First-principles data

V5Cr6Mn [Cmmm] by r²SCAN → plasma energy 4.48 eV, square root of the mean-square Fermi velocity 3.77 ×10⁵ m/s, product of resistivity and mean free path 10.6 ×10⁻¹⁶ Ω m², plasma frequency along the direction where it is lowest 3.87 eV, ω_p,max 5.13 eV, resistivity–mean free path product along the best axis 8.07 ×10⁻¹⁶ Ω m²
Ac3Zn2CoO9 [P-3m1] by HSE06 → calculated band gap 0.0 eV
Mn₂AgTlBr₈ [P3̄, no. 147] by r²SCAN+U+rVV10 → electric field gradient (EFG) V_zz at thallium nuclei -1.47 ×10²¹ V/m², quadrupole asymmetry parameter for thallium 0.00, electric field gradient (EFG) V_zz at silver nuclei -1.16 ×10²¹ V/m², quadrupole asymmetry parameter for silver 0.00, electric field gradient (EFG) V_zz at manganese nuclei -0.22 ×10²¹ V/m², quadrupole asymmetry parameter for manganese 0.00
NbMgO₃F [C2/m, no. 12] by r²SCAN → density of states effective mass for electrons 6.6 m₀, 300 K effective density of conduction-band states N_C 4.3e+20 per cm³, E_CB2 − E_CB1 0.07 eV, hole effective mass m_p* 15 m₀, hole density-of-states effective mass 22 m₀, valence-band effective DOS at 300 K 2.5e+21 per cm³
YSr₂SbO₆ [P2₁/c, no. 14] by r²SCAN+rVV10 → magnetization M 0.0 μB/atom
LiGd2SiB3O10 [P21] by an estimate of Ce³⁺'s light (r²SCAN+U ΔSCF and a learned potential's force constants) → estimated ΔE_Stokes(Ce³⁺) 0.18 eV, estimated PL linewidth of each Ce(III) doublet component at T = 300 K 189 meV
CrNbS₅ [P2₁/m, no. 11] by rVV10 → E_f -0.9 eV/atom
NiV [P4/mmm, no. 123] by PBEsol → DOS within ~0.2 eV of E_F 0.926 states/eV per atom, average v_F 3.655 10⁵ m/s
Ti₂Zn₂BaO₇ [Imm2, no. 44] by r²SCAN → convex hull distance ΔE_hull 59 meV atom⁻¹, crystal binding energy relative to isolated atoms 5.60 eV/atom, mass density 5.21 g/cc
Zr2N2Se [P63/mmc] by HSE06 → calculated min. direct gap 2.48 eV, mass density 6.35 g/cc, formation energy with respect to competing phases -154 meV atom⁻¹
PtBa₃O₄ [I4/mmm, no. 139], point defect Fe_Pt, 1 out of 4 by PBEsol → ΔE_sub -0.2 eV
Tl2Sc2NpS6 [C2/m] by r²SCAN+rVV10 → convex hull distance ΔE_hull 22 meV atom⁻¹, crystal binding energy relative to isolated atoms 4.97 eV/atom, mass density 5.44 g/cc, DFT+SOC formation energy -1.622 eV/atom
Pu₃U₂O₁₀ [C2/m, no. 12] by r²SCAN+U → magnetization M 1.1 μB/atom
IrZnBa₃O₆ [C2/c, no. 15] by PBEsol+U → ε_inf 6.09, ionic contribution to the dielectric constant 12.0, refractive index (RI) 2.47, birefringence Δn 0.436, normal-incidence reflectance below the band gap 0.179, α_e 25.0 Å³ per formula unit
La6ZnGe2S14 [P3], (10-10) surface, ending in half a plane of Zn over S, from the bulk band edges by r²SCAN → VBM depth below vacuum 5.4 eV
ordered PtSe₀.₁₂₅S₀.₈₇₅ [P1, no. 1] by HSE06 → calculated band gap 1.2 eV
Pd₅La₂Sb₃ [Cmc2₁, no. 36] by r²SCAN → plasma energy 2.41 eV, square root of the mean-square Fermi velocity 3.36 ×10⁵ m/s, product of resistivity and mean free path 32.9 ×10⁻¹⁶ Ω m², plasma frequency along the direction where it is lowest 1.29 eV, ω_p,max 3.48 eV, resistivity–mean free path product along the best axis 17.1 ×10⁻¹⁶ Ω m²
Ru₂CaAs₂ [I4/mmm, no. 139] by HSE06 with spin–orbit coupling → intrinsic carrier concentration n_i at T = 300 K 4.1e+21 per cm³, intrinsic carrier concentration n_i at T = 600 K 4.1e+21 per cm³, intrinsic carrier concentration n_i at T = 900 K 4.1e+21 per cm³
In₂Mg₂CaBa [P3̄m1, no. 164] by r²SCAN → real part of the dielectric constant at a wavelength of 633 nm -0.54, imaginary part of the relative permittivity at 633 nm 17
InPt₂Ba [R3̄m, no. 166] by r²SCAN → Ba 5d projected DOS at the Fermi level (states/eV per Ba atom) 0.28, Pt 5d projected DOS at the Fermi level (states/eV per Pt atom) 0.23, In 5s projected DOS at the Fermi level (states/eV per In atom) 0.060, In 5p projected DOS at the Fermi level (states/eV per In atom) 0.41
NdAuSb2 [P4/nmm] by r²SCAN+rVV10 → worst-axis resistivity scaling figure of merit ρ_0 × λ 56.0 ×10⁻¹⁶ Ω m²
AlInAg₂Se₄ [I4̄, no. 82] by r²SCAN and r²SCAN+rVV10 → ε_inf 6.99, ionic contribution to the dielectric constant 2.63, refractive index (RI) 2.64, birefringence Δn 0.025, normal-incidence reflectance below the band gap 0.204, α_e 33.0 Å³ per formula unit
Sn₃SrS₄ [R3̄m, no. 166] by PBEsol → volume 25 A^3/atom
K2Ba2TeO6 [C2/c], (100) surface by r²SCAN → surface energy σ 0.6 J m-2
SnRh₅LaP₂ [P4/mmm, no. 123] by r²SCAN → La 5d orbital occupancy per atom 1.9, centre of gravity of the occupied La 5d states with respect to the Fermi energy -2.93 eV, La 4f orbital occupancy per atom 0.2, centre of gravity of the occupied La 4f states with respect to the Fermi energy -2.09 eV, Rh 4d orbital occupancy per atom 8.3, centre of gravity of the occupied Rh 4d states with respect to the Fermi energy -2.81 eV
Sn₂Zn₂SbP₃ [C2, no. 5] by r²SCAN+rVV10 → mass density 4.98 g/cc, formation energy with respect to competing phases 32 meV atom⁻¹, crystal binding energy relative to isolated atoms 3.15 eV/atom
RuAl(110) grown on Ag(110) by r²SCAN+rVV10 → ideal work of separation 2.70 J m-2, minimum interfacial distance 2.67 Å, ΔΦ (RuAl relative to Ag) 0.629 eV
ZnCdHg₂S₄ [I4̄, no. 82] by r²SCAN+rVV10 → compression modulus 67 GPa
ScGeS [P4/nmm, no. 129] by r²SCAN → compression modulus 94 GPa
TaSn₂Tl₃S₆ [C2/m, no. 12] by r²SCAN+rVV10 → electron effective mass 1.00 m₀
RuAgCsBr₆ [P312, no. 149] by PET-OMat-S (machine-learned potential) → compression modulus 11 GPa
Co₂P₂O₇ [P2₁/c, no. 14] by r²SCAN+U → electron effective mass along [101] 29 m₀